r2SCAN+rVV10 gives C7H5N5O3 (Pnma) an E_f of 0.0 eV atom⁻¹.

GGA-PBEsol gives Fe3Pd4 (C2/m) an E_f of 0.0 eV atom⁻¹.

r2SCAN + spin-orbit coupling predicts that electron transport in potassium yttrium pentafluoride (Pnma) has a thermoelectric power at 600 K and a carrier density of 1e+18 cm⁻³ of -507 μV/K, a thermoelectric power at 600 K and a carrier density of 1e+19 cm⁻³ of -311 μV/K and a thermoelectric power at 600 K and a carrier density of 1e+20 cm⁻³ of -135 μV/K.

r²SCAN predicts that TiRh4Al5 (P4/mmm) has a 3d orbital population per Ti atom (occupied states) of 3.0, a titanium 3d band centre (filled states only, Fermi level at zero) of -1.30 eV, a 4d orbital population per Rh atom (occupied states) of 8.5, a rhodium 4d band centre (filled states only, Fermi level at zero) of -3.44 eV, a 3p orbital population per Al atom (occupied states) of 2.1 and an aluminum 3p band centre (filled states only, Fermi level at zero) of -4.32 eV.

r2SCAN+rVV10 predicts that Cu2ZnSnTe3Se(001) (Cm) (half a layer of Cu termination above 2 Te and, on the other side, half a layer of Cu termination above TeSe) has a mean E_surf of 0.46 J/m² and a mean tensile surface stress averaged over in-plane directions of 0.1 N/m.

r²SCAN gives Y2NiPd3Ge4 (P-4m2) an optical dielectric constant (real part, 633 nm) of -6.2 and an absorptive part ε2 of the complex permittivity for 633 nm light of 11.

r2SCAN+U+rVV10 predicts that CsFe2AuBr8 (C2/m) has a density-of-states mass of conduction electrons of 9.8 m0, an effective density of states in the conduction band at room temperature of 7.7e+20 cm^-3, an E(next same-spin CB) − E(lowest CB) of 0.00 eV, a mh* of 3.9 m0, a hole DOS mass mdh of 5.2 m0 and an effective density of states in the valence band at room temperature of 3e+20 cm^-3.

r²SCAN predicts that the (0001) surface of ScIr3Si7 (R-3c) (ending in half a plane of Sc over 3 Si) has a scalar surface stress ½ Tr f (positive if tensile) of 0.5 N/m.

r²SCAN predicts that AgAu4Zn10 (R-3m) has a Fermi-level DOS including spin-orbit effects of 0.30 per eV per atom.

r2SCAN+rVV10 gives Ba2Sb4SiS10 (P4_2/mbc) a nearest-neighbour Si–S distance of 2.13 angstrom, a nearest-neighbour Sb–S distance of 2.45 angstrom and a nearest-neighbour Ba–S distance of 3.24 angstrom.

r²SCAN gives Ba2PdO4 (I4/mmm) an Im ε_inter at ħω = 3 eV of 2.5 and an Im ε_inter at ħω = 5 eV of 2.0.

DSH predicts that Al7P6Sb (Cm) (-0.75% uniaxial strain along [010]) has a theoretical band gap of 1.3 eV.

r²SCAN gives La2NiGa4Sn2 (I4/mmm) an optical dielectric constant (real part, 633 nm) of -9.1 and an absorptive part ε2 of the complex permittivity for 633 nm light of 23.

HSEsol predicts that Mg11InSe8S4 (P1) has a theoretical SOC-corrected band gap of 1.10 eV, a mass density of 3.16 g cm⁻³ and an energy above the lowest-energy combination of other phases of 86 meV/atom.

r²SCAN predicts that La2Al (Pnma) has a partial DOS of La 5d states at EF per eV and La atom of 0.78, a partial DOS of La 4f states at EF per eV and La atom of 0.097 and a partial DOS of Al 3p states at EF per eV and Al atom of 0.32.

r²SCAN predicts that La3WO6(BO3) (P63) (at 300 K) has a cubic anharmonic force as a percentage of the harmonic force at classical thermal displacements of 14, a percent 4-phonon contribution to τ⁻¹ of heat-carrying phonons of 16 and a tunnelling contribution as a percentage of thermal conductivity of 37.

HSE gives Hf2Ru (P-3m1) a minimum optical phonon frequency ω_min at the Γ point (imaginary modes negative) of 77.19 cm-1.

r²SCAN predicts that V4AuZnC2 (P-6m2) has a theoretical SOC-corrected band gap of 0.00 eV.

r²SCAN gives FePdSb4 (P2/m) a mean atomic volume of 22 Å³/atom.

HSE predicts that Ta2RuAl3(10-10) (P6_3/mmc) (8.8-Å-thick slab) has an average DOS within approximately ±0.2 eV of the Fermi level of 0.463 states/eV per atom.

vdW-DF3-opt2 predicts that CaMgAgGa(110) (F-43m) (9.8-Å-thick slab) (remark: doubtful) has an average DOS within approximately ±0.2 eV of the Fermi level of 0.410 states/eV per atom.

r²SCAN predicts that Rh5IrPd2 (I4/mmm) has an average Bader charge of Rh of 0.05 e, an average Bader charge of Ir of -0.10 e and an average Bader charge of Pd of -0.09 e.

r²SCAN gives Na6RhF12 (P-1) an energy above the ground-state hull of 47 meV/atom, a crystal binding energy relative to isolated atoms of 3.53 eV atom⁻¹ and a mass density of 2.97 g cm⁻³.

r²SCAN predicts that CuGaF4 (P-43m) (at 4 GPa) has an average DOS within approximately ±0.2 eV of the Fermi level of 1.226 states/eV per atom.

r²SCAN predicts that Cu4In3AlSe8 (P1) has a peak electromechanical coupling k² of the shear thickness mode of 0.3 %, a max. e31,f (clamped film) of 0.13 C m⁻² and a highest piezoelectric harvester figure of merit of 0.15 GPa.

r²SCAN predicts that BaIn2O4 (P2_1/c) has a static dielectric constant κ of 22.

r²SCAN predicts that TlHF2 (I4/mcm) has an effective mass of conduction electrons within the a–b plane of 0.42 m0 and an electron effective mass along c of 0.66 m0.

r²SCAN predicts that a vacancy of Ge next to a vacancy of O in rutile GeO2 (P42/mnm) (remark: v_Ge–v_O can rearrange into a lower defect; v_Ge(-4) may not be converged; v_Ge can rearrange into a lower defect) has a binding energy of the complex (v_Ge^{4-} + v_O^{2+} ⇌ (v_Ge–v_O)^{2-}, energy released on pairing) of 4.51 eV.

HSE gives Hg2PdF8 (C2/m) a theoretical band gap of 3.3 eV.

r2SCAN+rVV10 gives HfGeTe (P4/nmm) a G of 41.8 GPa, a Young's modulus E of 98.4 GPa, a Poisson's ratio ν of 0.18, a mass density of 9.17 g cm⁻³, a modulus of hydrostatic compression of 34.7 GPa and a universal anisotropic index of 3.2. Measurements on it find a density of 9.88 g/cm³ (tetragonal, X-ray density).

GGA-PBE predicts that silicon tetraiodide (Pa-3) has a mean atomic volume of 57 Å³/atom. Measurements on it find a volume of 42.98 Å³/atom (diffraction).

HSE predicts that triclinic CaGe2O5 has a theoretical smallest direct band-gap energy Eg,dir of 4.65 eV and a theoretical SOC-corrected band gap of 4.62 eV.